Simulation summary

cubic BAs / PBE / volume per atom: 14.0 Å³/atom; vs expt.: volume 13.63 Å³/atom (diffraction)
orthorhombic Mn2ZnF6 in #71 / r2SCAN+rVV10 / volume per atom: 10.9 Å³/atom
monoclinic ScO2H2Br in #11 / r2SCAN+rVV10 / volume per atom: 11.3 Å³/atom
hexagonal AlTi2N in #194, +1% biaxial strain parallel to (0001) / PBEsol / volume per atom: 13.0 Å³/atom
orthorhombic AuTe2Cl in #63 / r2SCAN+rVV10 / volume per atom: 27.1 Å³/atom; vs expt.: volume 26.16 Å³/atom (diffraction)
hexagonal BeSrGe in #194 / r2SCAN+rVV10 / volume per atom: 21.8 Å³/atom
rhombohedral ordered SrMg1.5Cd0.5 in #166 / r2SCAN / volume per atom: 30.1 Å³/atom
rhombohedral GeC in #166 / PET-MAD-S 1.6 (machine-learned potential) / volume per atom: 12.2 Å³/atom
LaPb3 in Pm-3m / PBEsol / volume per atom: 29.0 Å³/atom; vs expt.: volume 29.52 Å³/atom (diffraction)
ScTi3Fe8 in P3m1 / r2SCAN / volume per atom: 13.7 Å³/atom
BN in Fm-3m / PBE / volume per atom: 5.4 Å³/atom; vs expt.: BN (F-43m): volume 5.91 Å³/atom (diffraction)
monoclinic KHS in #11 / r2SCAN+rVV10 / volume per atom: 22.4 Å³/atom
tetragonal ThBiTe in #129 / vdW-DF-cx / volume per atom: 30.5 Å³/atom
AlAs, at 4 GPa / PBE+rVV10L / volume per atom: 22.2 Å³/atom; vs expt.: AlAs (F-43m) at ambient pressure: volume 22.67 Å³/atom (diffraction)
body-centered tetragonal In, uniaxial strain ε = +2.4% along [100] / LDA / volume per atom: 25.0 Å³/atom; vs expt.: unstrained In (I4/mmm): volume 25.49 Å³/atom (diffraction)
tetragonal TaW2 in #139 / PBE+SOC / volume per atom: 16.6 Å³/atom